Experiment gives ThC (Fm-3m) a formation enthalpy of -123.8 kJ/mol (298 K, standard enthalpy of formation). With LDA, we obtain for rock-salt ThC (Fm-3m) (compare: elements) a volume in LDA of 18.24 Å³ per atom and a formation energy in LDA of -0.237 eV per atom.
With r2SCAN, we obtain for BaNiH<sub>3</sub> (No. 221) a bulk modulus of 74 GPa.
When NbN (phase not stated) at ambient pressure is measured, the resistivity is 58 μΩ cm and the electron–phonon coupling constant is 0.95 (femtosecond pump-probe reflectivity). Calculations on WC-type NbN (P-6m2) (at 1.5 GPa) with PBEsol (remark: doubtful) yield a resistivity from phonons at 300 K (in the basal plane) of 26.76 μΩ cm, a resistivity from phonons at 300 K (along c) of 38.03 μΩ cm, an electron-phonon coupling constant λ of 0.101 and an electrons' mean free path at 300 K of 21.41 nm.
With HSE06, we obtain for NaLuTi<sub>2</sub>O<sub>6</sub> (No. 146) (remark: without LO-TO splitting) a highest zone-center phonon of 764 cm-1.